Reported measurements

Q: What volume of the unit cell has been measured for YbB6 (cubic, Pm-3m, 7 atoms per cell)?
A: 70.96 Å³, or 10.14 Å³ per atom.

Task: give the experimental result for BaO (Fm-3m, Z = 4).
Answer: volume of the unit cell 168.6 Å³, or 21.07 Å³ per atom

Task: give the experimental result for CaSbAu (P63/mmc, Z = 2, diffraction).
Answer: volume of the unit cell 143.1 Å³, or 23.85 Å³ per atom

Task: give the experimental result for Ti2N (I41/amd, Z = 4, powder neutron diffraction).
Answer: volume of the unit cell 151.3 Å³, or 12.61 Å³ per atom

Task: give the experimental result for YbAu (Pm-3m, Z = 1, diffraction).
Answer: volume of the unit cell 45.25 Å³, or 22.62 Å³ per atom

Task: give the experimental result for FeV2O4 (spinel, Fd-3m, Z = 8).
Answer: volume of the unit cell 604.4 Å³, or 10.79 Å³ per atom

Task: give the experimental result for KNaSe (Pnma, Z = 4, Guinier X-ray powder diffraction).
Answer: volume of the unit cell 336 Å³, or 28.00 Å³ per atom

Q: What volume of the unit cell has been measured for Ce3Te4 (Th3P4 type, I-43d, Z = 4)?
A: 871.8 Å³, or 31.14 Å³ per atom.

Q: What volume of the unit cell has been measured for GaPO4 (P3121, Z = 3, 291 K, powder X-ray diffraction)?
A: 230.1 Å³, or 12.78 Å³ per atom.

Q: What volume of the unit cell has been measured for Ti3Ir (Pm-3n, Z = 2, experimental value quoted from ICSD 641115)?
A: 125.9 Å³, or 15.74 Å³ per atom.

Task: give the experimental result for GaMo4Se8 (F-43m, 52 atoms per cell, diffraction).
Answer: volume of the unit cell 1049 Å³, or 20.17 Å³ per atom

Q: What volume of the unit cell has been measured for CaIrSi3 (tetragonal, noncentrosymmetric CeRhSi3 type, I4mm, Z = 2, 100 K, synchrotron powder XRD)?
A: 172.8 Å³, or 17.28 Å³ per atom.